Reported measurements

compound	volume of the conventional unit cell (experimental) [Å³]
CuSn (P63/mmc, Z = 2, diffraction)	77.33
MgTiO3 (geikielite, R-3, hexagonal axes, Z = 6, powder, 298 K, average of database entries)	307.8
C7H4Ag2O6S (P-1, 40 atoms per cell, 295 K, diffraction)	456.6
FeGe2 (tetragonal, I4/mcm, Z = 4)	172